Simulation summary

CuBSeS (Cc, No. 9), temperature: 300 K; r2SCAN; lattice contribution to the thermal conductivity 8.0 W/(m·K); isotopically pure lattice thermal conductivity 8.1 W/(m·K); lattice thermal conductivity at a crystallite size of 100 nm 3.6 W/(m·K); lattice contribution to the thermal diffusivity 3.6 mm²/s; isochoric volumetric heat capacity 2.20 MJ/(m³ K); specific-heat-weighted anharmonic phonon linewidth in percent of frequency 1.6
Ru2Si (Pnma), at 600 K; r2SCAN (remark: metallic, and in good metals electrons carry most of the heat; by r2SCAN, their part is 19 W/(m K) at 300 K; the lattice part leaves out scattering by electrons, so may be too high); lattice contribution to the thermal conductivity 4.0 W/(m·K); isotopically pure lattice thermal conductivity 4.0 W/(m·K); lattice thermal conductivity at a crystallite size of 100 nm 3.2 W/(m·K); lattice contribution to the thermal diffusivity 1.3 mm²/s; isochoric volumetric heat capacity 3.10 MJ/(m³ K); specific-heat-weighted anharmonic phonon linewidth in percent of frequency 2.8
BaHf4(PO4)6 (R-3, No. 148), temperature: 300 K; r2SCAN; κ_lat (a axis) 1.0 W/(m·K); κ_lat (b axis) 1.0 W/(m·K); phonon thermal conductivity parallel to c 1.1 W/(m·K)
WAl4 (Cm, No. 8), temperature: 300 K; r2SCAN (remark: metallic, and in good metals electrons carry most of the heat; the lattice part leaves out scattering by electrons, so may be too high); lattice contribution to the thermal conductivity 4.6 W/(m·K); isotopically pure lattice thermal conductivity 4.7 W/(m·K); lattice thermal conductivity at a crystallite size of 100 nm 3.3 W/(m·K); lattice contribution to the thermal diffusivity 2.0 mm²/s; isochoric volumetric heat capacity 2.30 MJ/(m³ K); specific-heat-weighted anharmonic phonon linewidth in percent of frequency 1.6
chalcopyrite silver aluminum sulfide (I-42d, No. 122), temperature: 300 K; r2SCAN; κ_lat (a axis) 1.3 W/(m·K); κ_lat (b axis) 1.3 W/(m·K); phonon thermal conductivity parallel to c 1.1 W/(m·K)
manganotapiolite (manganese tantalate), temperature: 300 K; r²SCAN+U; κ_lat (a axis) 6.9 W/(m·K); κ_lat (b axis) 6.9 W/(m·K); phonon thermal conductivity parallel to c 5.7 W/(m·K)
MgZn3S4 (I-42m, No. 121), temperature: 600 K; r2SCAN; lattice contribution to the thermal conductivity 8.2 W/(m·K); isotopically pure lattice thermal conductivity 8.3 W/(m·K); lattice thermal conductivity at a crystallite size of 100 nm 3.9 W/(m·K); lattice contribution to the thermal diffusivity 4.1 mm²/s; isochoric volumetric heat capacity 1.98 MJ/(m³ K); specific-heat-weighted anharmonic phonon linewidth in percent of frequency 3.2
NaCa3RuO6 (R-3c, No. 167), temperature: 600 K; r2SCAN; lattice contribution to the thermal conductivity 2.6 W/(m·K); isotopically pure lattice thermal conductivity 2.6 W/(m·K); lattice thermal conductivity at a crystallite size of 100 nm 2.3 W/(m·K); lattice contribution to the thermal diffusivity 0.82 mm²/s; isochoric volumetric heat capacity 3.15 MJ/(m³ K); specific-heat-weighted anharmonic phonon linewidth in percent of frequency 4.7
AsSeI (P2_1/c, No. 14), temperature: 300 K; r²SCAN+rVV10; κ_lat (a axis) 0.54 W/(m·K); κ_lat (b axis) 1.9 W/(m·K); phonon thermal conductivity parallel to c 0.55 W/(m·K)
FeVAsO6 (P4_2nm, No. 102), temperature: 600 K; r²SCAN+U; κ_lat (a axis) 6.1 W/(m·K); κ_lat (b axis) 6.1 W/(m·K); phonon thermal conductivity parallel to c 7.1 W/(m·K)
MgZnNI (Pnma, No. 62), temperature: 600 K; r2SCAN; κ_lat (a axis) 1.6 W/(m·K); κ_lat (b axis) 1.6 W/(m·K); phonon thermal conductivity parallel to c 1.1 W/(m·K)
InAl3Te4 (P6_3mc, No. 186), temperature: 600 K; r²SCAN+rVV10; κ_lat (a axis) 6.0 W/(m·K); κ_lat (b axis) 6.0 W/(m·K); phonon thermal conductivity parallel to c 0.27 W/(m·K)
Mg31NiO32 (Pm-3m, No. 221), temperature: 300 K; r²SCAN+U; lattice contribution to the thermal conductivity 38 W/(m·K); isotopically pure lattice thermal conductivity 40 W/(m·K); lattice thermal conductivity at a crystallite size of 100 nm 17 W/(m·K); lattice contribution to the thermal diffusivity 12 mm²/s; isochoric volumetric heat capacity 3.29 MJ/(m³ K); specific-heat-weighted anharmonic phonon linewidth in percent of frequency 0.74
Ag2BeGeO4 (I-4), at 300 K; r2SCAN; lattice contribution to the thermal conductivity 1.7 W/(m·K); isotopically pure lattice thermal conductivity 1.7 W/(m·K); lattice thermal conductivity at a crystallite size of 100 nm 1.5 W/(m·K); lattice contribution to the thermal diffusivity 0.66 mm²/s; isochoric volumetric heat capacity 2.64 MJ/(m³ K); specific-heat-weighted anharmonic phonon linewidth in percent of frequency 4.2
Rb2SnSbH (P2_1/m, No. 11), temperature: 300 K; r²SCAN+rVV10; κ_lat (a axis) 0.77 W/(m·K); κ_lat (b axis) 1.3 W/(m·K); phonon thermal conductivity parallel to c 0.89 W/(m·K)
Cu2MgIn2S5 (Cm, No. 8), temperature: 300 K; r2SCAN; κ_lat (a axis) 5.2 W/(m·K); κ_lat (b axis) 6.3 W/(m·K); phonon thermal conductivity parallel to c 5.2 W/(m·K)
FeGaIrO6 (P-31c), at 300 K; r²SCAN+U; κ_lat (a axis) 6.5 W/(m·K); κ_lat (b axis) 6.5 W/(m·K); phonon thermal conductivity parallel to c 5.5 W/(m·K)
GeAsP (C2), at 600 K; r²SCAN+rVV10; κ_lat (a axis) 2.5 W/(m·K); κ_lat (b axis) 10 W/(m·K); phonon thermal conductivity parallel to c 9.6 W/(m·K)
BiNiB3O7 (Aem2, No. 39), temperature: 600 K; r²SCAN+U; lattice contribution to the thermal conductivity 5.6 W/(m·K); isotopically pure lattice thermal conductivity 5.7 W/(m·K); lattice thermal conductivity at a crystallite size of 100 nm 4.3 W/(m·K); lattice contribution to the thermal diffusivity 1.5 mm²/s; isochoric volumetric heat capacity 3.78 MJ/(m³ K); specific-heat-weighted anharmonic phonon linewidth in percent of frequency 2.3
Ti3Pt4Bi2Sb2 (I-42m), at 600 K; r2SCAN; lattice contribution to the thermal conductivity 4.6 W/(m·K); isotopically pure lattice thermal conductivity 4.6 W/(m·K); lattice thermal conductivity at a crystallite size of 100 nm 2.6 W/(m·K); lattice contribution to the thermal diffusivity 2.5 mm²/s; isochoric volumetric heat capacity 1.85 MJ/(m³ K); specific-heat-weighted anharmonic phonon linewidth in percent of frequency 1.1
SiTe (Cmc21), at 600 K; r²SCAN+rVV10; lattice contribution to the thermal conductivity 4.3 W/(m·K); isotopically pure lattice thermal conductivity 4.3 W/(m·K); lattice thermal conductivity at a crystallite size of 100 nm 3.4 W/(m·K); lattice contribution to the thermal diffusivity 3.0 mm²/s; isochoric volumetric heat capacity 1.40 MJ/(m³ K); specific-heat-weighted anharmonic phonon linewidth in percent of frequency 1.8
Cr3B7O13I (F-43c, No. 219), temperature: 300 K; r²SCAN+U; lattice contribution to the thermal conductivity 5.1 W/(m·K); isotopically pure lattice thermal conductivity 5.3 W/(m·K); lattice thermal conductivity at a crystallite size of 100 nm 3.6 W/(m·K); lattice contribution to the thermal diffusivity 2.1 mm²/s; isochoric volumetric heat capacity 2.41 MJ/(m³ K); specific-heat-weighted anharmonic phonon linewidth in percent of frequency 3.5
Mg2BN2Cl (Pbca, No. 61), temperature: 600 K; r2SCAN; lattice contribution to the thermal conductivity 1.6 W/(m·K); isotopically pure lattice thermal conductivity 1.6 W/(m·K); lattice thermal conductivity at a crystallite size of 100 nm 1.5 W/(m·K); lattice contribution to the thermal diffusivity 0.63 mm²/s; isochoric volumetric heat capacity 2.56 MJ/(m³ K); specific-heat-weighted anharmonic phonon linewidth in percent of frequency 6.6
Ga4CO4 (Cmc21), at 300 K; r2SCAN; lattice contribution to the thermal conductivity 19 W/(m·K); isotopically pure lattice thermal conductivity 19 W/(m·K); lattice thermal conductivity at a crystallite size of 100 nm 7.8 W/(m·K); lattice contribution to the thermal diffusivity 8.5 mm²/s; isochoric volumetric heat capacity 2.23 MJ/(m³ K); specific-heat-weighted anharmonic phonon linewidth in percent of frequency 0.79
GaGeSe (R-3m, No. 166), temperature: 300 K; r²SCAN+rVV10; κ_lat (a axis) 20 W/(m·K); κ_lat (b axis) 20 W/(m·K); phonon thermal conductivity parallel to c 2.2 W/(m·K)
AlSiS3 (P-31m, No. 162), temperature: 300 K; r²SCAN+rVV10; lattice contribution to the thermal conductivity 13 W/(m·K); isotopically pure lattice thermal conductivity 13 W/(m·K); lattice thermal conductivity at a crystallite size of 100 nm 7.9 W/(m·K); lattice contribution to the thermal diffusivity 7.3 mm²/s; isochoric volumetric heat capacity 1.77 MJ/(m³ K); specific-heat-weighted anharmonic phonon linewidth in percent of frequency 1.2
AgSnO(PO4) (C2/c), at 600 K; r2SCAN; lattice contribution to the thermal conductivity 1.4 W/(m·K); isotopically pure lattice thermal conductivity 1.4 W/(m·K); lattice thermal conductivity at a crystallite size of 100 nm 1.3 W/(m·K); lattice contribution to the thermal diffusivity 0.46 mm²/s; isochoric volumetric heat capacity 2.96 MJ/(m³ K); specific-heat-weighted anharmonic phonon linewidth in percent of frequency 6.7
La2MoSiO8 (P2_1/c, No. 14), temperature: 600 K; r2SCAN; lattice contribution to the thermal conductivity 1.2 W/(m·K); isotopically pure lattice thermal conductivity 1.2 W/(m·K); lattice thermal conductivity at a crystallite size of 100 nm 1.2 W/(m·K); lattice contribution to the thermal diffusivity 0.43 mm²/s; isochoric volumetric heat capacity 2.81 MJ/(m³ K); specific-heat-weighted anharmonic phonon linewidth in percent of frequency 5.8
BaNd2CoS5 (I4/mcm, No. 140), temperature: 600 K; r2SCAN; κ_lat (a axis) 0.86 W/(m·K); κ_lat (b axis) 0.86 W/(m·K); phonon thermal conductivity parallel to c 0.88 W/(m·K)
aluminum tantalate (I4_1md, No. 109), temperature: 300 K; r2SCAN; lattice contribution to the thermal conductivity 11 W/(m·K); isotopically pure lattice thermal conductivity 11 W/(m·K); lattice thermal conductivity at a crystallite size of 100 nm 6.6 W/(m·K); lattice contribution to the thermal diffusivity 3.8 mm²/s; isochoric volumetric heat capacity 2.85 MJ/(m³ K); specific-heat-weighted anharmonic phonon linewidth in percent of frequency 1.9 [measured: AlTaO4 (C2/m): thermal conductivity 3.9 W/(m K) (polycrystal, 94.5% dense, 298 K, laser flash with DSC heat capacity)]
gallium nitride (P4_2/mnm, No. 136), temperature: 300 K; r2SCAN; κ_lat (a axis) 140 W/(m·K); κ_lat (b axis) 140 W/(m·K); phonon thermal conductivity parallel to c 180 W/(m·K) [measured: GaN (P63mc): thermal conductivity 2 W/(cm K) (single crystal, 1e+18 carriers per cm³, in the basal plane, 298 K, n-type, laser flash), thermal conductivity 200 W/(m K) (along c)]
Co3O2F4 (P21/c), at 300 K; r²SCAN+U; κ_lat (a axis) 6.2 W/(m·K); κ_lat (b axis) 6.4 W/(m·K); phonon thermal conductivity parallel to c 8.9 W/(m·K)